{"compound": "thallium telluride Tl2Te3", "space_group": "Cc", "observed": "Tl2Te3 (C2/c): formation enthalpy -90.2 kJ/mol (at 298 K, by electromotive force measurements)", "method": "r2SCAN+D3", "remark": "D3 may have made this false", "formation energy [eV per atom]": -0.19}
{"compound": "coesite (SiO2)", "observed": "formation enthalpy -907.6 kJ/mol (coesite, 298 K)", "method": "r2SCAN meta-GGA", "formation energy [eV per atom]": -3.01}
{"compound": "cesium silver gold sulfide Cs2AgAuS2", "space_group": "Ama2", "method": "optB88-vdW", "remark": "doubtful: it includes the strain energy of another functional's geometry", "formation energy [eV per atom]": -0.78}
{"compound": "cubic Laves phase GdFe2", "observed": "formation enthalpy -34.79 kJ/mol, or -0.1202 eV/atom (298 K, solution calorimetry in molten Al)", "method": "LAK", "formation energy [eV per atom]": 0.04}
{"compound": "MoCo2Al3 intermetallic", "space_group": "P4/mmm", "method": "SevenNet-0 (machine-learned potential)", "remark": "doubtful: it relaxed to a cell whose proportions differ from the given one's by over 8%", "formation energy [eV per atom]": -0.52}
{"compound": "In5SnBiSb2Te", "space_group": "P1", "method": "r2SCAN meta-GGA", "formation energy [eV per atom]": -0.20}
{"compound": "MgPtCuGa intermetallic", "space_group": "F-43m", "method": "MS2", "remark": "doubtful: it includes the strain energy of another functional's geometry", "formation energy [eV per atom]": -0.47}
{"compound": "V2RuPt2 intermetallic", "space_group": "C2/m", "method": "r2SCAN meta-GGA", "formation energy [eV per atom]": -0.45}
{"compound": "C8H16I4O4U", "space_group": "P21/c", "method": "r2SCAN+rVV10", "formation energy [eV per atom]": -0.47}
{"compound": "CaAg2SiSe4", "space_group": "I222", "method": "DFT (PBEsol)", "formation energy [eV per atom]": -0.66}
{"compound": "CuC2N3", "space_group": "Cmcm", "method": "rev-vdW-DF2", "formation energy [eV per atom]": 0.28}
{"compound": "PtAg intermetallic", "space_group": "Pmmn", "method": "rMS-RPBEl", "remark": "doubtful: it includes the strain energy of another functional's geometry", "formation energy [eV per atom]": 0.01}
{"compound": "KCa2BiO5", "space_group": "Immm", "method": "MACE-MPA-0 (machine-learned potential)", "formation energy [eV per atom]": -2.08}
{"compound": "rubidium thallium neptunium telluride Rb3TlNp2Te6", "space_group": "C2/m", "method": "r2SCAN+rVV10", "formation energy [eV per atom]": -1.14}
{"compound": "Rb3OsBr2F6", "space_group": "P-3m1", "method": "r2SCAN meta-GGA", "formation energy [eV per atom]": -2.23}
{"compound": "BaZnTiSe4", "space_group": "P4/nbm", "method": "r2SCAN+rVV10", "formation energy [eV per atom]": -1.46}